Calculated properties

[r2SCAN, harmonic] L10 GaTi: first phonon band gap edge ratio from r2SCAN (upper/lower, 1 when there is no gap) = 1, zero-point energy EZP from r2SCAN phonons = 36.3 meV per atom, S_vib(298 K, r2SCAN) = 58.0 J/(mol K)
[PET-OMAD, quasi-harmonic to first order, at constant pressure (on a structure that the potential relaxed and DFT didn't)] beta-B2O3 (Cmc21): heat capacity at constant pressure at 300 K by a learned potential = 60.5 J/(mol K); vs experiment: B2O3 (α (hexagonal), P3121): heat capacity 62.93 J/(mol K) (single crystal)
[a learned potential, quasi-harmonic to first order, at constant pressure, on a structure that the potential relaxed and DFT didn't] NiAlSi2P4 (I-42m): heat capacity at constant pressure at 300 K by a learned potential = 164.0 J/(mol K)
[GGA-PBEsol] AlB2-type ZrB2 (P6/mmm), at 7.5 GPa: lowest zone-center optical phonon frequency (negative if imaginary) = 479.9 cm-1, directionally averaged linear coefficient of thermal expansion (CTE) at 300 K = 4.054 ppm/K, basal-plane linear expansion coefficient α⊥ at 300 K = 3.477 ppm/K, c-axis coefficient of thermal expansion (CTE) at 300 K = 5.209 ppm/K, mode-averaged Grüneisen parameter at T = 300 K = 1.291, Cp(300 K) = 46.83 J/(mol K); vs experiment: ZrB2 (AlB2 type (C32), P6/mmm) at ambient pressure: linear thermal expansion coefficient 5.9 10⁻⁶/K (ceramic); ZrB2 (P6/mmm) at ambient pressure: linear thermal expansion coefficient 6.66 10⁻⁶/K (in the basal plane, 300 to 1073 K, push-rod dilatometry), heat capacity 48.6 J/(mol K) (298 K); ZrB2 (hexagonal, P6/mmm) at ambient pressure: linear thermal expansion coefficient 5.9 10⁻⁶/K (along c, 298 to 1273 K)
[GGA-PBEsol] rutile GeO2 (P4_2/mnm): directionally averaged linear coefficient of thermal expansion (CTE) at 300 K = 5.592 ppm/K, mode-averaged Grüneisen parameter at T = 300 K = 1.224, Cp(300 K) = 52.35 J/(mol K), absolute entropy at 298.15 K = 42.30 J/(mol K); vs experiment: linear thermal expansion coefficient 4.51 10⁻⁶/K (tetragonal, 300 K, directional average), Grüneisen parameter 1.166 (rutile, 293 K, thermal, from Hill average bulk modulus, ultrasonic pulse), heat capacity 11.976 cal/(mol K) (tetragonal, 298 K), standard entropy 40 J/(mol K) (α, tetragonal)
[GGA-PBE] HfTi2B6 (R-3m): directionally averaged linear coefficient of thermal expansion (CTE) at 300 K = 5.028 ppm/K, mode-averaged Grüneisen parameter at T = 300 K = 1.335, Cp(300 K) = 138.60 J/(mol K), absolute entropy at 298.15 K = 100.08 J/(mol K)
[GGA-PBEsol] rhombohedral BiNaSe2 (R-3m): lowest zone-center optical phonon frequency (negative if imaginary) = 78.93 cm-1, directionally averaged linear coefficient of thermal expansion (CTE) at 300 K = 20.84 ppm/K, mode-averaged Grüneisen parameter at T = 300 K = 1.509, Cp(300 K) = 100.00 J/(mol K), absolute entropy at 298.15 K = 172.84 J/(mol K)
[PET-OMAD-S (machine-learned potential)] orthorhombic AgK2P (Cmcm): lowest zone-center optical phonon frequency (negative if imaginary) = 72.34 cm-1, directionally averaged linear coefficient of thermal expansion (CTE) at 300 K = 28.87 ppm/K, mode-averaged Grüneisen parameter at T = 300 K = 1.393, Cp(300 K) = 99.32 J/(mol K), absolute entropy at 298.15 K = 162.80 J/(mol K)